Simulation summary

HSE06@PBE gives zinc-blende cadmium monosulfide ((001) plane strained biaxially by -1.2%) a calculated minimum vertical band gap of 2.007 eV. In the lab, unstrained CdS (sphalerite, F-43m) shows a band gap of 2.42 eV (298 K).

PBE predicts that Ruddlesden-Popper distrontium titanate in #139 has a calculated minimum vertical band gap of 2.198 eV.

TASK predicts that CsAu in Pm-3m (+2.4% biaxial strain in the (110) plane, other dimensions held) has a calculated minimum vertical band gap of 2.828 eV.

GW (G₀W₀@PBE) gives diamond (carbon) a calculated minimum vertical band gap of 7.378 eV. In experiments on it, the smallest direct gap is 7.3 eV (diamond, Γ25'v to Γ15c).

PBE predicts that MgCd2Se3 in P63mc has a calculated minimum vertical band gap of 1.002 eV.

GW (G₀W₀@PBE) gives wurtzite lithium iodide a calculated minimum vertical band gap of 6.362 eV. In experiments on LiI (P63mc), the optical gap is 6.12 eV (film, exciton spectrum).

B3LYP predicts that trigonal lanthanum yttriate in #156 has a calculated minimum vertical band gap of 6.370 eV.

TPSS predicts that cubic FeVSb has a calculated minimum vertical band gap of 1.109 eV.

PBE predicts that rock-salt BaSe in Fm-3m (+1.5% biaxial strain in the (001) plane, other dimensions held) has a calculated minimum vertical band gap of 2.230 eV. When unstrained BaSe (NaCl structure, Fm-3m) is measured, the smallest direct gap is 3.66 eV (2 K, at X).

GW (G₀W₀@PBE) predicts that trigonal ordered Ga0.75Al0.25N in #156 has a calculated minimum vertical band gap of 3.605 eV. As measured, Ga0.75Al0.25N (alloy, P63mc) has a band gap of 3.95 eV (film, 106 nm, 300 K, spectroscopic ellipsometry).

HSE06@PBE gives orthorhombic silicon(IV) oxide in #72 (P = 8 GPa) a calculated minimum vertical band gap of 7.327 eV. When SiO2 (P42/mnm) at ambient pressure is measured, the optical gap is 8.75 eV (single crystal, 290 K, optical absorption threshold).

GW (G₀W₀@PBE) predicts that tetragonal AlGa2InAs4 in #115 (using the InGa2AlP4 cell parameters) has a calculated minimum vertical band gap of 1.518 eV.

HSE06@PBE predicts that rhombohedral LaGaO3 in R-3c has a calculated minimum vertical band gap of 5.461 eV. In the lab, LaGaO3 (orthorhombic perovskite, Pnma) shows a band gap of 4.4 eV.

PW91 gives anatase hafnium(IV) oxide a calculated minimum vertical band gap of 4.570 eV. Experiment gives HfO2 (phase not stated) a smallest direct gap of 5.9 eV.

r2SCAN predicts that a free-standing 2D crystal of indium(II) selenide (parallel bilayer, Se-on-Se stacking) has a calculated minimum vertical band gap of 1.642 eV.

vdW-DF-cx predicts that tetragonal Ga2MgGeN4 in #82 has a calculated minimum vertical band gap of 1.840 eV.

HSE06@PBE predicts that zinc-blende ZnSe in #216 (under uniaxial strain of +2% in the [001] direction, other dimensions fixed) has a calculated minimum vertical band gap of 2.246 eV. Measurements on unstrained ZnSe (zincblende, F-43m) find a band gap of 2.7 eV (298 K).

RPBE predicts that trigonal ordered In0.5Al0.5N in #156 has a calculated minimum vertical band gap of 1.004 eV. As measured, In0.5Al0.5N (alloy, wurtzite, P63mc) has an optical gap of 2.56 eV (film, sputtered on sapphire, degenerate n-type 10^20-10^21 cm-3, Burstein-Moss shifted).

HSEsol gives orthorhombic Ag5NS4Cl2 in #38 a calculated minimum vertical band gap of 1.801 eV.

HSEsol gives tetragonal perovskite TiSnO3 a calculated minimum vertical band gap of 3.208 eV.

LDA predicts that tetragonal SnCa2GeF8 in #99 (P = 2 GPa) has a calculated minimum vertical band gap of 3.524 eV.

HSE06 gives CuAu-ordered Ga0.5Al0.5As ((110) plane strained biaxially by +1.2%) a calculated minimum vertical band gap of 1.745 eV.

PBEsol predicts that a (001) slab of rock-salt calcium monotelluride (18.9 Å thin film) has a calculated minimum vertical band gap of 1.503 eV.

mBJ gives CdZn2S3 in P3m1 (+0.8% biaxial strain in the (0001) plane) a calculated minimum vertical band gap of 3.011 eV.

PBEsol predicts that w-BN in P63mc (-2% biaxial strain in the (10-10) plane) has a calculated minimum vertical band gap of 7.950 eV. Experiment gives BN (hexagonal (h-BN), P63/mmc) a smallest direct gap of 6.45 eV (film, doped, 300 K, photocurrent excitation spectroscopy).

HSE06@PBE gives a (100) slab of orthorhombic ordered Ga0.2Al0.8P in #44 (7.8 Å thin film) a calculated minimum vertical band gap of 2.207 eV.

HSE06@PBE gives a (010) slab of monoclinic zinc germanium dinitride in #14 (12.7 Å thin film) a calculated minimum vertical band gap of 2.917 eV. Measurements on bulk ZnGeN2 (Pna21) find a band gap of 3.2 eV.

PBE0@PBE gives InGaAlN3 in Cm (-0.5% biaxial strain in the (001) plane) a calculated minimum vertical band gap of 3.130 eV.

HSE06 predicts that a free-standing 2D crystal of GeBi2S4 has a calculated minimum vertical band gap of 0.865 eV.

GW (G₀W₀@LDA) predicts that cubic zinc monoxide in #216 ((001) plane strained biaxially by +2.4%) has a calculated minimum vertical band gap of 2.031 eV. Experiment gives unstrained ZnO (zinc blende, F-43m) a band gap of 3.27 eV.

HSE06 gives trigonal ordered AlP0.5Sb0.5 in #156 ((0001) plane strained biaxially by -3%) a calculated minimum vertical band gap of 0.970 eV.

r2SCAN predicts that rhombohedral YbNaSe2 in #166 (remark: 4f levels left out) has a calculated minimum vertical band gap of 3.408 eV.